Simulation summary

r2SCAN gives orthorhombic SnCu$_2$S$_3$ (Fdd2) a formation enthalpy of -0.42 eV per atom. As measured, SnCu2S3 (phase not stated) has a formation enthalpy of -263.79 kJ/mol (298 K, from measured reaction enthalpy plus reference data).
PET-OMAD-S (machine-learned potential) gives Mo2IrRu5Al4 (I4/mmm) a formation enthalpy of -0.51 eV per atom.
r2SCAN gives triclinic RbH$_2$I$_3$O$_9$ (P1) a formation enthalpy of -0.66 eV per atom.
r2SCAN gives orthorhombic GaPdAgO$_4$ (Imma) a formation enthalpy of -0.98 eV per atom.
r2SCAN+rVV10 gives orthorhombic SrBa$_3$Te$_4$ (Cmmm) a formation enthalpy of -2.09 eV per atom.
r2SCAN gives orthorhombic SnPbSSe (Pmm2) (remark: doubtful: it includes the strain energy of another functional's geometry) a formation enthalpy of -0.55 eV per atom.
PBEsol predicts that tetragonal In$_4$AuPtSc$_6$ (I4/mmm) has a formation enthalpy of -0.67 eV per atom.
r2SCAN predicts that tetragonal Nb$_5$Ca$_3$Ba$_8$O$_{24}$ (I4/mmm) has a formation enthalpy of -3.17 eV per atom.
r2SCAN gives orthorhombic AuV$_3$ (Cmmm) a formation enthalpy of -0.01 eV per atom.
PBEsol predicts that tetragonal SnSr$_2$O$_3$F$_2$ (P4/nmm) has a formation enthalpy of -2.82 eV per atom.
LAK predicts that CdSiP$_2$ chalcopyrite has a formation enthalpy of -0.32 eV per atom. When CdSiP2 (I-42d) is measured, the formation enthalpy is -108.8 kJ/mol.
rev-vdW-DF2 gives tetragonal WAu$_2$S$_4$ (I-42m) a formation enthalpy of -0.27 eV per atom.
r2SCAN predicts that trigonal ZrHfSbP (P-3m1) has a formation enthalpy of -1.20 eV per atom.
RPBE predicts that orthorhombic PdS2 (Pbca) (remark: it relaxed far from the starting structure) has a formation enthalpy of -0.26 eV per atom. When PdS2 (Pbca) is measured, the formation enthalpy is -19.4 kcal/mol, or -0.28 eV/atom (298 K).
r2SCAN gives tetragonal AgCoHf$_4$ (P4/mmm) a formation enthalpy of -0.17 eV per atom.
rVV10 gives trigonal Al$_3$Pt$_2$ (P-3m1) a formation enthalpy of -0.93 eV per atom. When Al3Pt2 (P-3m1) is measured, the formation enthalpy is -475 kJ/mol (quoted from the de Boer and Pretorius compilations).
PBEsol predicts that Y2Fe2In (Cmmm) has a formation enthalpy of -0.24 eV per atom.
r2SCAN predicts that tetragonal U$_5$O$_4$S$_5$ (I4/mmm) has a formation enthalpy of -2.71 eV per atom.
r2SCAN predicts that orthorhombic SnMg$_2$Cs$_4$Si (Amm2) has a formation enthalpy of -0.13 eV per atom.
r2SCAN gives tetragonal ScLaP (I4/mmm) a formation enthalpy of -1.18 eV per atom.
r2SCAN+U gives triclinic Cu$_2$MnTi$_3$P$_6$O$_{24}$ (P1) a formation enthalpy of -2.50 eV per atom.
HSE06 predicts that BaSiN2 (I-42d) has a formation enthalpy of -1.11 eV per atom.
r2SCAN predicts that orthorhombic PbPdCa (Pnma) has a formation enthalpy of -0.70 eV per atom.
PBEsol gives orthorhombic AlZn$_2$Ag$_3$ (Cmmm) a formation enthalpy of -0.08 eV per atom.
r2SCAN+rVV10 predicts that Sr3WP4 (P21/c) has a formation enthalpy of -1.01 eV per atom.
r2SCAN+U gives orthorhombic CrAg$_5$Cl$_8$ (Cmmm) a formation enthalpy of -0.84 eV per atom.
r2SCAN+rVV10 predicts that In4As2Se3 (P1) has a formation enthalpy of -0.53 eV per atom.
r2SCAN predicts that orthorhombic SiO$_2$ (C222$_1$) has a formation enthalpy of -3.01 eV per atom. Measurements on SiO2 (alpha quartz, P3121) find a formation enthalpy of -910.7 kJ/mol (single crystal, 298.15 K).
r2SCAN+U predicts that monoclinic ScCoNiF$_7$ (P2$_1$/c) has a formation enthalpy of -3.09 eV per atom.
r2SCAN+rVV10 predicts that TlBa2F7 (P21/c) has a formation enthalpy of -3.42 eV per atom.
r2SCAN predicts that orthorhombic Sc$_4$CaS$_6$ (Cmcm) has a formation enthalpy of -2.22 eV per atom.
r2SCAN predicts that TiP-type HfAs has a formation enthalpy of -1.15 eV per atom.